DFT results

| crystal | space group | case | experimental value | functional | cell volume per atom [Å³/atom] |
|---|---|---|---|---|---|
| zinc-blende CdTe | F-43m | +0.75% biaxial strain in the (111) plane | unstrained CdTe (F-43m): volume = 34.01 Å³/atom (diffraction) | DFT-LDA | 33.4 |
| IrBa3Si3N3 | P63/m, No. 176 | - | - | r²SCAN | 28.0 |
| W2Nb | P-3m1, No. 164 | - | - | r²SCAN | 16.5 |
| Si3GeO8 | P1, No. 1 | - | - | MACE-MPA-0 (machine-learned potential) | 18.1 |
| WAs2 | C2/m, No. 12 | - | - | r2SCAN+rVV10 | 16.9 |
| CrTiN2 | R-3m | - | - | r²SCAN | 9.2 |
| LaZn | Pm-3m | - | volume = 26.37 Å³/atom (diffraction) | vdW-DF | 28.0 |
| Cu4Mg3Ta2O10 | C2/m | - | - | r²SCAN | 12.3 |
| Co | P63/mmc, No. 194 | - | Co (Fm-3m): volume = 11.13 Å³/atom (291 K, diffraction) | GGA-PBE | 10.9 |
| BeNi5 | P2/m, No. 10 | - | - | r²SCAN | 10.0 |
| Ti2BaRaSe6 | Pmn21, No. 31 | - | - | HSEsol | 25.6 |
| WCoP2 | P63/mmc | - | - | GGA-PBE | 13.3 |
| TiSb2 | I4/mcm, No. 140 | - | volume = 21.42 Å³/atom (293 K, diffraction) | DFT-LDA | 20.6 |
| BaBiO2Cl | Cmcm | - | - | r²SCAN | 22.1 |
| ZrHfCO | P3m1, No. 156 | - | - | GGA-PBEsol | 12.1 |
| CuLi2As | F-43m, No. 216 | - | - | HSE | 13.2 |